Simulation summary

Ge₂N₂O in Cmc2₁, +1.6% biaxial strain in the (001) plane
functional: DFT-r2SCAN
unit-cell edge length a: 9.479 Å
lattice constant b: 5.867 Å
unit-cell edge length c: 5.106 Å
calculated density: 4.428 g/cm^3
⟨dNN⟩: 1.788 Å
minimum distance from Ge to its nearest neighbors: 1.764 Å
measured: Ge2N2O (Cmc21): a = 9.312, b = 5.755, c = 5.105 Å (diffraction, on the paper's own axes)

SrMg₂Sn₂ in I4/mmm, -1.2% uniaxial strain along [110]
functional: DFT-r2SCAN
minimum optical phonon frequency ω_min at the Γ point (imaginary modes negative): 50.00 cm⁻¹

orthorhombic BeSnAsP in I212121, Tb on the Sn site
functional: DFT-HSE06
remark: 4f levels left out
charge-state transition level (0/−) referenced to the VBM: 0.03 eV
charge-state transition level (0/−) under the CBM: 1.35 eV

Fe₂SnS₄ in P4̄2m, (101)-oriented surface
functional: DFT-r2SCAN
E_surf: 0.49 J/m2

Pr₂Cu₇Al₃ in P2/m
functional: phonons alone in r2SCAN, at 300 K
electron MFP at 300 K from r²SCAN: 7.8 nm

Ti₂InC in R3m
functional: DFT-r2SCAN
N_3d(EF) of Ti in states/(eV·Ti atom): 0.47
N_5s(EF) of In in states/(eV·In atom): 0.033
N_5p(EF) of In in states/(eV·In atom): 0.10
N_2p(EF) of C in states/(eV·C atom): 0.022

Rh₂Sn₃Pb in Fmm2
functional: PET-OMat-S (machine-learned potential)
minimum optical phonon frequency ω_min at the Γ point (imaginary modes negative): 66.03 cm⁻¹

Mg5FeO6 in C2/m
functional: r2SCAN+U
n-type DOS effective mass: 11 m_e
effective density of states in the conduction band at 300 K: 8.9e+20 cm⁻³
CB1–CB2 separation within the CBM spin channel: 0.06 eV
effective hole mass: 43 m_e
m*_DOS,h: 21 m_e
300 K effective density of valence-band states NV: 2.5e+21 cm⁻³

In3AlSbAs3 in R3m
functional: DFT-r2SCAN
minimum optical phonon frequency ω_min at the Γ point (imaginary modes negative): 36.52 cm⁻¹

TiAu₄In in Pmmm
functional: DFT-r2SCAN
magnitude of ms(Ti) with SOC: 0.61 Bohr magnetons
total spin magnetic moment with spin-orbit coupling: 0.76 μB per formula unit

Mg₄Ag₂In₅ in P2/m
functional: DFT-r2SCAN
N_4d(EF) of Ag in states/(eV·Ag atom): 0.031
N_5s(EF) of In in states/(eV·In atom): 0.098
N_5p(EF) of In in states/(eV·In atom): 0.38

eitelite Na₂Mg(CO₃)₂, at 300 K
functional: DFT-r2SCAN
median free path ℓ of the phonons that carry heat: 7.7 nm
median group velocity of heat-carrying phonons: 3.4 km/s
median relaxation time of heat-carrying phonons: 2.0 ps

Ta₄RhAu₃ in I4/mmm
functional: SCAN
density of states within about 0.4 eV of the Fermi energy: 0.591 states/eV per atom

Cs₂NaTaTe₃Se in Cm
functional: DFT-r2SCAN
electron effective mass: 0.78 m_e

half-Heusler ThRhSb, (210)-oriented surface
functional: DFT-r2SCAN
remark: may be polar
E_surf: 1.26 J/m2

SrCaZnSbAs in Cmc2₁
functional: r2SCAN+rVV10 and r2SCAN
maximum thickness-shear-mode (TSM) coupling coefficient k²: 3.6 %
maximum e31,f: 0.55 C/m²
maximum harvesting FOM (e31,f)²/(ε_0ε_r): 1.9 GPa

Nb₆Sb₃Te₁₁ in R3m
functional: r2SCAN+rVV10
total magnetic moment per atom: 0.00 Bohr magnetons per atom

brownmillerite-type C2A, N_O, site 8c at 0.14 0.06 0.48
functional: r2SCAN with HSE06 band edges
remark: further charges may be stable
charge-state transition level (2+/0) referenced to the VBM: 0.78 eV
charge-state transition level (2+/0) under the CBM: 4.52 eV
charge-state transition level (0/−) referenced to the VBM: 2.02 eV
charge-state transition level (0/−) under the CBM: 3.28 eV

Ni2PtCu2Zn2 in C2/m
functional: DFT-r2SCAN
reflectance at 450 nm: 59 %
reflectance at 550 nm: 62 %
reflectance at 633 nm: 63 %
reflectance at 650 nm: 63 %

Li2InAlSe4 in I-4
functional: PET-MAD-S 1.6 (machine-learned potential)
minimum optical phonon frequency ω_min at the Γ point (imaginary modes negative): 73.83 cm⁻¹
average κL at 300 K: 7.740 W m-1 K-1
lattice thermal conductivity κ⊥ (normal to c) at 300 K: 6.833 W m-1 K-1
c-axis κ_lat at 300 K: 9.553 W m-1 K-1
average lattice thermal conductivity of the isotopically pure crystal at 300 K: 7.955 W m-1 K-1

LaNi₂Si in R3̄m
functional: DFT-r2SCAN
remark: without LO-TO splitting
highest-frequency Γ mode without LO–TO splitting: 372 cm⁻¹

La₅CoAg in C2/c
functional: DFT-r2SCAN
ħω_p: 1.84 eV
rms Fermi velocity ⟨v_F²⟩^(1/2): 2.09 ×10⁵ m/s
bulk resistivity × electron mean free path: 32.8 ×10⁻¹⁶ Ω m²
plasma frequency along the direction where it is lowest: 1.54 eV
Drude plasma energy (maximum over directions): 2.10 eV
resistivity scaling figure of merit ρλ for the best axis: 25.9 ×10⁻¹⁶ Ω m²

pyrite-type PtSb2 in Pa-3
functional: SCAN
E_f: -0.62 eV atom⁻¹
measured: formation enthalpy = -161 kJ/mol (at 298 K, by direct synthesis calorimetry)

BeCdSe₂ in Pmn2₁
functional: GW (G0W0@PBE)
calculated lowest direct bandgap: 2.483 eV

NbCo2Zn in P4/mmm
functional: DFT-r2SCAN
reflectance at 450 nm: 51 %
reflectance at 550 nm: 53 %
reflectance at 633 nm: 53 %
reflectance at 650 nm: 53 %

BaPd₃Ge in Imma, Ga_Ge, 1 in 6
functional: r2SCAN+rVV10
density of states within about 0.4 eV of the Fermi energy: 0.370 states/eV per atom

La2Co2S5 in Pnma
functional: r2SCAN+rVV10
V/N: 19.7 A^3/atom

Ba₂Rh₃Ge in R3̄m
functional: DFT-r2SCAN
ε2^inter(3 eV): 11
ε2^inter(5 eV): 7.1

ScCu₅Au₆ in Cmmm
functional: DFT-r2SCAN
Vzz(Sc): 1.12 ×10²¹ V/m²
Sc quadrupolar asymmetry parameter ηQ: 0.15
magnitude of CQ(Sc): 5.93 MHz
frequency of the uppermost Sc NQR line: 1.27 MHz

antifluorite dirubidium selenide
functional: DFT-r2SCAN
minimum optical phonon frequency ω_min at the Γ point (imaginary modes negative): 76.53 cm⁻¹
average κL at 300 K: 2.109 W m-1 K-1
average lattice thermal conductivity of the isotopically pure crystal at 300 K: 2.122 W m-1 K-1

Ba2ZnReO6 in Fm-3m
functional: DFT-r2SCAN
dE_g/dP: -1.5 meV/GPa
calculated band gap volume deformation potential: 0.21 eV
calculated dE_g^dir/d ln V: 0.14 eV
d ln μ/d ln V of the magnetic moment μ: 0.11
bulk modulus B: 143 GPa

CaAg₂SnF₈ in P2/m
functional: DFT-r2SCAN
E above hull: 77 meV/atom
cohesive energy of the solid: 4.04 eV atom⁻¹
calculated density: 5.05 g/cm^3
spin-orbit-corrected formation energy per atom: -2.531 eV atom⁻¹